BaSc2O4 (C2/c) / G0W0 with the Bethe-Salpeter equation (from r2SCAN) / computed optical gap by G0W0 and the Bethe-Salpeter equation: 5.74 eV / energy of the lowest direct exciton by G0W0 and the Bethe-Salpeter equation: 5.74 eV / computed binding energy of the exciton that the optical gap counts: 0.69 eV
Sc3SBr7 (P3m1) / G0W0 with the Bethe-Salpeter equation (from r2SCAN) / computed optical gap by G0W0 and the Bethe-Salpeter equation: 3.96 eV / energy of the lowest direct exciton by G0W0 and the Bethe-Salpeter equation: 3.98 eV / computed binding energy of the exciton that the optical gap counts: 0.80 eV
vacancy-ordered double perovskite Cs2HfBr6 / G0W0 with the Bethe-Salpeter equation (from r2SCAN) / computed optical gap by G0W0 and the Bethe-Salpeter equation: 4.36 eV / energy of the lowest direct exciton by G0W0 and the Bethe-Salpeter equation: 4.38 eV / computed binding energy of the exciton that the optical gap counts: 1.41 eV
orthorhombic KVO3 (#57) / G0W0 with the Bethe-Salpeter equation (from r2SCAN) / computed optical gap by G0W0 and the Bethe-Salpeter equation: 3.47 eV / energy of the lowest direct exciton by G0W0 and the Bethe-Salpeter equation: 3.47 eV / computed binding energy of the exciton that the optical gap counts: 2.09 eV [measured: band gap 3.1 eV (powder, 295 K, diffuse reflectance)]
tetragonal Ba2HfSnO6 (#123) / G0W0 with the Bethe-Salpeter equation (from r2SCAN) / computed optical gap by G0W0 and the Bethe-Salpeter equation: 5.32 eV / energy of the lowest direct exciton by G0W0 and the Bethe-Salpeter equation: 5.37 eV / computed binding energy of the exciton that the optical gap counts: 0.30 eV
NaSr2YSe4 (Cmmm) / G0W0 with the Bethe-Salpeter equation (from r2SCAN) / computed optical gap by G0W0 and the Bethe-Salpeter equation: 3.52 eV / energy of the lowest direct exciton by G0W0 and the Bethe-Salpeter equation: 3.56 eV / computed binding energy of the exciton that the optical gap counts: 0.24 eV
scheelite-type NaIO4 (#88) / G0W0 with the Bethe-Salpeter equation (from r2SCAN) / computed optical gap by G0W0 and the Bethe-Salpeter equation: 3.60 eV / energy of the lowest direct exciton by G0W0 and the Bethe-Salpeter equation: 3.61 eV / computed binding energy of the exciton that the optical gap counts: 1.43 eV